Calculated properties

Calculations on tetragonal La2Ag3InAl4 [P-4m2] with DFT (r2SCAN) yield an abs(CQ) for In of 176 MHz and a highest-frequency In NQR line of 29.3 MHz.
With DFT (r2SCAN), we obtain for tetragonal PrZn2Al2 [I4/mmm] an abs(CQ) for Al of 5.97 MHz and a highest-frequency Al NQR line of 1.79 MHz.
Calculations on tetragonal Hf2MoSb [P4/mmm] with DFT (r2SCAN) yield an abs(CQ) for Mo of 6.56 MHz, a highest-frequency Mo NQR line of 1.97 MHz, an EFG Vzz (Sb) of 11.6 ×10²¹ V/m², an asymmetry parameter of the electric field gradient at Sb of 0.00, an abs(CQ) for Sb of 152 MHz and a highest-frequency Sb NQR line of 45.7 MHz.
With DFT (r2SCAN), we obtain for triclinic Ag2CuAsO4 [P1] an abs(CQ) for As of 23.3 MHz and a highest-frequency As NQR line of 13.1 MHz.
Calculations on Cu6VWSe8 [F-43m] with DFT (r2SCAN) yield an abs(CQ) for V of 8.12 MHz, a highest-frequency V NQR line of 1.74 MHz, an EFG Vzz (W) of -2.12 ×10²¹ V/m² and an asymmetry parameter of the electric field gradient at W of 0.00.
Calculations on trigonal CsRe(PO4)2 [P-3] with DFT (r2SCAN) yield an abs(CQ) for Re of 1344 MHz, a highest-frequency Re NQR line of 403 MHz, an EFG Vzz (P) of -5.67 ×10²¹ V/m² and an asymmetry parameter of the electric field gradient at P of 0.00.
Calculations on trigonal CaYPd2Ga2 [P-3m1] with DFT (r2SCAN) yield an abs(CQ) for Ga of 59.2 MHz and a highest-frequency Ga NQR line of 29.6 MHz.
With DFT (r2SCAN), we obtain for K2Mg2Si2O7 [P-31m] an abs(CQ) for Mg of 0.391 MHz, a highest-frequency Mg NQR line of 0.117 MHz, an EFG Vzz (Si) of 4.42 ×10²¹ V/m² and an asymmetry parameter of the electric field gradient at Si of 0.00.
With DFT (r2SCAN), we obtain for orthorhombic Zr2NiPd [Amm2] an abs(CQ) for Pd of 176 MHz and a highest-frequency Pd NQR line of 51.4 MHz.
With r2SCAN+rVV10, we obtain for rhombohedral BaHfSb2 [R-3m] an abs(CQ) for Hf of 387 MHz, a highest-frequency Hf NQR line of 83.0 MHz, an EFG Vzz (Sb) of -2.72 ×10²¹ V/m², an asymmetry parameter of the electric field gradient at Sb of 0.00, an abs(CQ) for Sb of 35.7 MHz and a highest-frequency Sb NQR line of 10.7 MHz.
Calculations on tetragonal lithium niobate [P4mm] with DFT (r2SCAN) yield an abs(CQ) for Nb of 28.3 MHz and a highest-frequency Nb NQR line of 4.72 MHz. As measured, LiNbO3 (R3c) has a quadrupole coupling of 22.02 MHz (for Nb, for ⁹³Nb).
Calculations on rhombohedral La2GeI2 [R-3m] with r2SCAN+rVV10 yield an abs(CQ) for Ge of 1.18 MHz, a highest-frequency Ge NQR line of 0.197 MHz, an EFG Vzz (I) of 0.103 ×10²¹ V/m², an asymmetry parameter of the electric field gradient at I of 0.00, an abs(CQ) for I of 1.72 MHz and a highest-frequency I NQR line of 0.516 MHz.
Calculations on tetragonal Th2Al [I4/mcm] with DFT (r2SCAN) yield an abs(CQ) for Al of 4.39 MHz and a highest-frequency Al NQR line of 1.32 MHz.
Calculations on tetragonal Ba2Sc2Sb2As [I4/mmm] with r2SCAN+rVV10 yield an abs(CQ) for Sc of 43.0 MHz, a highest-frequency Sc NQR line of 9.15 MHz, an EFG Vzz (Sb) of -2.36 ×10²¹ V/m², an asymmetry parameter of the electric field gradient at Sb of 0.00, an abs(CQ) for Sb of 30.9 MHz and a highest-frequency Sb NQR line of 9.28 MHz.
Calculations on rhombohedral Sc4IrZnGa2 [R-3m] with DFT (r2SCAN) yield an abs(CQ) for Ga of 5.08 MHz and a highest-frequency Ga NQR line of 2.54 MHz.
Calculations on C12H16NiO2S8 [P-1] with r2SCAN+rVV10 yield an abs(CQ) for O of 11.5 MHz and a highest-frequency O NQR line of 3.06 MHz.
With DFT (r2SCAN), we obtain for Sc4SbAsTe2 [P2/m] an abs(CQ) for As of 4.04 MHz and a highest-frequency As NQR line of 2.08 MHz.
With DFT (r2SCAN), we obtain for ScPd2In2 [P-3m1] an abs(CQ) for Pd of 40.1 MHz, a highest-frequency Pd NQR line of 12.0 MHz, an EFG Vzz (In) of -12.5 ×10²¹ V/m², an asymmetry parameter of the electric field gradient at In of 0.00, an abs(CQ) for In of 233 MHz and a highest-frequency In NQR line of 38.9 MHz.
With DFT (r2SCAN), we obtain for monoclinic Sr3PdZn [P21/m] an abs(CQ) for Zn of 12.0 MHz and a highest-frequency Zn NQR line of 3.61 MHz.
With DFT (r2SCAN), we obtain for tetragonal MgZrBi [P4/nmm] an abs(CQ) for Zr of 12.2 MHz, a highest-frequency Zr NQR line of 3.67 MHz, an EFG Vzz (Bi) of -16.5 ×10²¹ V/m², an asymmetry parameter of the electric field gradient at Bi of 0.00, an abs(CQ) for Bi of 169 MHz and a highest-frequency Bi NQR line of 28.1 MHz.
Calculations on orthorhombic sodium borohydride with DFT (r2SCAN) yield an abs(CQ) for B of 0.054 MHz and a highest-frequency B NQR line of 0.028 MHz.
With DFT (r2SCAN), we obtain for tetragonal Nb2Ru3Ga [P4/mmm] an abs(CQ) for Ga of 17.1 MHz and a highest-frequency Ga NQR line of 8.53 MHz.
With r2SCAN+rVV10, we obtain for orthorhombic Ba2ScGeS5 [Cmc21] an abs(CQ) for Ge of 38.2 MHz and a highest-frequency Ge NQR line of 6.15 MHz.
With r2SCAN+rVV10, we obtain for CsRb2Sb2Br9 [P-3m1] an abs(CQ) for Rb of 0.223 MHz, a highest-frequency Rb NQR line of 0.111 MHz, an EFG Vzz (Sb) of -3.99 ×10²¹ V/m², an asymmetry parameter of the electric field gradient at Sb of 0.00, an abs(CQ) for Sb of 52.3 MHz and a highest-frequency Sb NQR line of 15.7 MHz.